First-principles data

## Rb4NaYO4 (space group #18)
r2SCAN results
volume per atom: 22.0 Å³ per atom

## AgNbSe2 (space group P63mc)
r2SCAN+rVV10 results
net magnetic moment μ: 0.00 μB per atom

## HgAu2SiTe4 (space group #82)
r2SCAN+rVV10 results
density ρ: 7.50 g/cm³
cohesive energy: 2.95 eV/atom

## MgTiCu2 (space group #225)
r2SCAN results
density ρ: 5.76 g/cm³
energy relative to competing phases: 45 meV/atom
cohesive energy: 3.63 eV/atom
N(EF): 0.50 per eV per atom

## GaSbSe (space group #156)
HSE06 results
calculated VBM–CBM gap: 0.38 eV

## cubic ReO3
MACE-MPA-0 (machine-learned potential) results
frequency of the lowest Γ-point optical mode (negative values denote imaginary frequencies): 229.7 1/cm

## K4V13O8F14 (space group Cmmm)
r2SCAN+U results
E_f: -2.64 eV/atom

## ThCr2Si2-type LaIr2Si2
r2SCAN results
volume per atom: 17.7 Å³ per atom
experiment: volume 17.18 Å³/atom (diffraction)

## Ge, doped with 10^19.7 cm⁻³ Ga, grown at 900 °C
HSE (25% exact exchange in Si, 33% in Ge) defect energies with mass action results
remark: in holes, at the solubility limit
log10 of the doping limit per cubic centimeter: 20.72

## GaAlN2 (space group #156)
PBEsol results
elastic constant C33: 381.0 GPa
elastic constant C44: 96.97 GPa
Poisson's ratio (Voigt–Reuss–Hill average): 0.260
empirically predicted hardness HV: 16.93 GPa
aggregate compressional wave velocity VP: 8.545 km/s
transverse elastic wave velocity in the polycrystal: 4.868 km/s

## Ca2SbI (space group #166)
r2SCAN+rVV10 results
remark: without LO-TO splitting
highest optical phonon frequency at Γ: 210 1/cm

## AgInAsI (space group #160), (11-20) surface plane, 4.3 Å slab
LDA results
calculated VBM–CBM gap: 1.73 eV

## LiFeF4 (space group #152)
r2SCAN+U results
density ρ: 2.62 g/cm³
energy relative to competing phases: 144 meV/atom

## PbNb3S6 (space group P63/mcm)
r2SCAN results
E_f: -1.23 eV/atom

## TiRuGe (space group P4/nmm)
PBEsol results
mean density of states in a window of roughly ±0.2 eV centred on EF: 0.447 states/eV per atom
Hill-averaged shear modulus GH: 49.38 GPa
Young's modulus (Voigt–Reuss–Hill average): 133.2 GPa
elastic constant C11: 200.6 GPa
elastic constant C12: 95.70 GPa
elastic constant C13: 119.9 GPa

## Ag2GaBSe4 (space group #82)
r2SCAN, of the electrons alone, at long wavelengths results
birefringence: 0.073
refractive index: 2.824

## TaNi2 (space group I4/mmm), +1% uniaxial strain along [110]
PBEsol results
volume per atom: 12.8 Å³ per atom
experiment: unstrained TaNi2 (I4/mmm): volume 13.11 Å³/atom (diffraction)

## Be3As2 (space group I-42d)
r2SCANh results
volume per atom: 14.7 Å³ per atom

## La2O2Se (space group #139)
r2SCAN+rVV10 results
E_f: -3.43 eV/atom

## Gd2In (space group #194)
PBE results
modulus of rigidity (G): 25 GPa
Young's modulus (Y): 64 GPa

## Li2HF (space group #26)
DD-r2SCANH results
DD-r2SCANH minimum direct gap minus fundamental gap: 0.00 eV

## RhSb2 (space group #205)
r2SCAN results
volume per atom: 22.2 Å³ per atom
experiment: RhSb2 (P21/c): volume 21.58 Å³/atom (diffraction)

## rhombohedral LiNbO3 (space group #161)
r2SCAN+D4 results
density ρ: 4.68 g/cm³
energy relative to competing phases: -27 meV/atom
experiment: density 4.64 g/cm³ (trigonal, X-ray density)

## AgScS2 (space group #166)
r2SCAN+rVV10 results
E_f: -1.41 eV/atom